Measured properties

| formula | unit cell volume [Å³], lab-measured |
|---|---|
| SrN2 (I4/mmm, Z = 2, 298 K, powder X-ray diffraction) | 91.17 |
| ZrCo2 (MgCu2 type (C15), Fd-3m, 24 atoms per cell, X-ray diffraction) | 336.3 |
| LiSrAlF6 (P-31c, Z = 2, single crystal) | 226.8 |
| LaRuSn3 (Pr3Rh4Sn13 type, Pm-3n, 40 atoms per cell, polycrystal, X-ray diffraction) | 932.6 |
| CdH4C3SBrN3 (P21/c, Z = 4, 296 K, diffraction) | 746.3 |
| BaNa2Si4 (Ima2, 56 atoms per cell, 296 K, diffraction) | 1468 |
| Mg2Ga (~C22, P-62c, 18 atoms per cell) | 370.4 |
| AsI3 (R-3, hexagonal axes, Z = 6, diffraction) | 964.5 |
| KLu3F10 (P63mc, 56 atoms per cell, 293 K, diffraction) | 736.7 |
| Cs2NaTiF6 (hexagonal, Cs2NaCrF6 type, R-3m, hexagonal axes, Z = 6) | 1052 |
| Ba2K2Te2O9 (6H-BaTiO3-type triple perovskite, P63/mmc, Z = 2, single crystal, 298 K, single-crystal X-ray diffraction) | 521.8 |
| AgBF4 (Pnma, Z = 4, diffraction) | 290.1 |
| C5H3NO2 (P-1, Z = 4, diffraction) | 474.1 |
| Bi2Sr2CuO6 (I4/mmm, 22 atoms per cell) | 353.6 |
| DyP (NaCl type, Fm-3m, 8 atoms per cell) | 180.6 |
| BaPr2CoS5 (I4/mcm, Z = 4, diffraction) | 836.2 |